First-principles data

compound, symmetry, system, functional, result, measured
Ca2TeO5, C2/c, -, DFT-r2SCAN, vibrational entropy (50 K) 7.2 J/(mol K); vibrational entropy (100 K) 32.8 J/(mol K); vibrational entropy (200 K) 94.4 J/(mol K); vibrational entropy (298 K) 148.8 J/(mol K); vibrational entropy (600 K) 268.8 J/(mol K); vibrational entropy (1000 K) 365.6 J/(mol K), -
C15b Laves phase SnCu4Mg, -, -, DFT-r2SCAN, vibrational entropy (50 K) 21.6 J/(mol K); vibrational entropy (100 K) 72.6 J/(mol K); vibrational entropy (200 K) 154.8 J/(mol K); vibrational entropy (298 K) 209.4 J/(mol K); vibrational entropy (600 K) 311.4 J/(mol K); vibrational entropy (1000 K) 387.0 J/(mol K), -
Sr8As2N3, C2/m, -, r²SCAN+rVV10, energy above hull 110 meV/atom; cohesive energy 3.71 eV/atom; states at Fermi level 0.10 per eV per atom; unenhanced Sommerfeld coefficient 3.0 mJ/(mol K²); density 3.95 g/cm³, -
MgZr2In, I4/mmm, -, DFT-r2SCAN, energy above hull 43 meV/atom; cohesive energy 4.11 eV/atom; states at Fermi level 0.72 per eV per atom; unenhanced Sommerfeld coefficient 6.76 mJ/(mol K²); density 6.11 g/cm³, -
C16H12FeN6S4, P2_1/c, -, r²SCAN+rVV10, isochoric heat capacity (50 K) 117 J/(mol K); isochoric heat capacity (100 K) 222 J/(mol K); isochoric heat capacity (200 K) 343 J/(mol K); isochoric heat capacity (298 K) 445 J/(mol K); isochoric heat capacity (600 K) 655 J/(mol K); isochoric heat capacity (1000 K) 792 J/(mol K), -
SrSbF7, P-1, -, DFT-r2SCAN, vibrational entropy (50 K) 27.9 J/(mol K); vibrational entropy (100 K) 79.2 J/(mol K); vibrational entropy (200 K) 171.0 J/(mol K); vibrational entropy (298 K) 240.3 J/(mol K); vibrational entropy (600 K) 380.7 J/(mol K); vibrational entropy (1000 K) 491.4 J/(mol K), -
nickel bismuth telluride NiBiTe, Pmn2_1, "(100)-oriented surface, 11.9-Å-thick slab", PBEsol+DMFT, electronic heat capacity coefficient γ 6.096 mJ/(mol K²), -
chromatite (CrCaO4), -, pressurized to 2.5 GPa, DFT-PBEsol, lowest optical phonon at the zone centre (negative if imaginary) 28.69 cm⁻¹; mean linear thermal expansion coefficient at 300 K 5.123 10⁻⁶/K; mean Grüneisen parameter at 300 K 0.609; heat capacity at constant pressure at 300 K 109.62 J/(mol K); entropy at 298.15 K 119.10 J/(mol K), "CrCaO4 (I41/amd) at ambient pressure: linear thermal expansion coefficient = 20.6 10⁻⁶/K (powder, along c, 298 to 848 K, variable-temperature X-ray diffraction), standard entropy = 134 J/(mol K) (298.15 K)"
intermetallic Co3Ni2Pt3, Immm, -, DFT-r2SCAN, energy above hull 28 meV/atom; cohesive energy 5.17 eV/atom; states at Fermi level 0.74 per eV per atom; unenhanced Sommerfeld coefficient 13.92 mJ/(mol K²); density 14.36 g/cm³; formation energy with spin-orbit coupling -0.092 eV/atom, -
intermetallic Co3Ni, R-3m, "biaxial ε∥ = -3%, (0001) plane", PBEsol+DMFT, electronic heat capacity coefficient γ 49.84 mJ/(mol K²), -
thiospinel Ir2CuS4, Fd-3m, -, DFT-r2SCAN, isochoric heat capacity (50 K) 35.7 J/(mol K); isochoric heat capacity (100 K) 81.9 J/(mol K); isochoric heat capacity (200 K) 135.8 J/(mol K); isochoric heat capacity (298 K) 154.7 J/(mol K); isochoric heat capacity (600 K) 169.4 J/(mol K); isochoric heat capacity (1000 K) 172.9 J/(mol K), -
ScIrNiGa, P63mc, -, PBEsol+DMFT, electronic heat capacity coefficient γ 5.952 mJ/(mol K²), -
scandium gold carbide Sc2AuC, P6_3/mmc, -, DFT-r2SCAN, energy above hull 31 meV/atom; cohesive energy 5.48 eV/atom; states at Fermi level 0.50 per eV per atom; unenhanced Sommerfeld coefficient 4.68 mJ/(mol K²); density 7.41 g/cm³; formation energy with spin-orbit coupling -0.708 eV/atom, -
silver copper oxide AgCu2O4, P2/m, -, PBEsol+DMFT, electronic heat capacity coefficient γ 9.065 mJ/(mol K²), -
In2TiTa2S6, C2/m, -, DFT-r2SCAN, energy above hull 111 meV/atom; cohesive energy 4.98 eV/atom; states at Fermi level 0.34 per eV per atom; unenhanced Sommerfeld coefficient 8.8 mJ/(mol K²); density 5.60 g/cm³; formation energy with spin-orbit coupling -1.056 eV/atom, -
Ru2YBP, Cmcm, -, PBEsol+DMFT, electronic heat capacity coefficient γ 5.365 mJ/(mol K²), -
intermetallic ZrAu4Zn3, R-3m, -, DFT-r2SCAN, energy above hull 35 meV/atom; cohesive energy 3.31 eV/atom; states at Fermi level 0.40 per eV per atom; unenhanced Sommerfeld coefficient 7.52 mJ/(mol K²); density 13.16 g/cm³; formation energy with spin-orbit coupling -0.352 eV/atom, -
Ag3Au13, Amm2, -, DFT-r2SCAN, energy above hull 4 meV/atom; cohesive energy 3.36 eV/atom; states at Fermi level 0.24 per eV per atom; unenhanced Sommerfeld coefficient 9.0 mJ/(mol K²); density 17.14 g/cm³; formation energy with spin-orbit coupling -0.039 eV/atom, -
gadolinium aluminum oxide GdAlO3, R-3c, -, DFT-r2SCAN, isochoric heat capacity (50 K) 14.5 J/(mol K); isochoric heat capacity (100 K) 34.5 J/(mol K); isochoric heat capacity (200 K) 69.5 J/(mol K); isochoric heat capacity (298 K) 91.5 J/(mol K); isochoric heat capacity (600 K) 114.5 J/(mol K); isochoric heat capacity (1000 K) 120.5 J/(mol K), -
intermetallic PtAlSn, F-43m, -, DFT-PBEsol, mean linear thermal expansion coefficient at 300 K 10.08 10⁻⁶/K; mean Grüneisen parameter at 300 K 1.855; heat capacity at constant pressure at 300 K 72.63 J/(mol K); entropy at 298.15 K 105.30 J/(mol K), -
NaCl-type CdS, -, -, DFT-r2SCAN, vibrational entropy (50 K) 10.4 J/(mol K); vibrational entropy (100 K) 29.4 J/(mol K); vibrational entropy (200 K) 57.8 J/(mol K); vibrational entropy (298 K) 76.4 J/(mol K); vibrational entropy (600 K) 110.4 J/(mol K); vibrational entropy (1000 K) 135.6 J/(mol K), "CdS (wurtzite, P63mc): standard entropy = 71 J/(mol K) (298 K)"
strontium aluminum germanide Sr2AlGe2, C2/m, -, DFT-r2SCAN, energy above hull 72 meV/atom; cohesive energy 3.54 eV/atom; states at Fermi level 0.40 per eV per atom; unenhanced Sommerfeld coefficient 4.75 mJ/(mol K²); density 4.25 g/cm³, -
Y6RhS5, C2/m, -, DFT-r2SCAN, energy above hull 5 meV/atom; cohesive energy 5.77 eV/atom; states at Fermi level 0.54 per eV per atom; unenhanced Sommerfeld coefficient 15.4 mJ/(mol K²); density 5.08 g/cm³, -
BaY2O4, Pnma, -, "r²SCAN, quasi-harmonic to first order, at constant pressure, with the electrons' part, if any", heat capacity at constant pressure at 300 K by r2SCAN 150.5 J/(mol K), -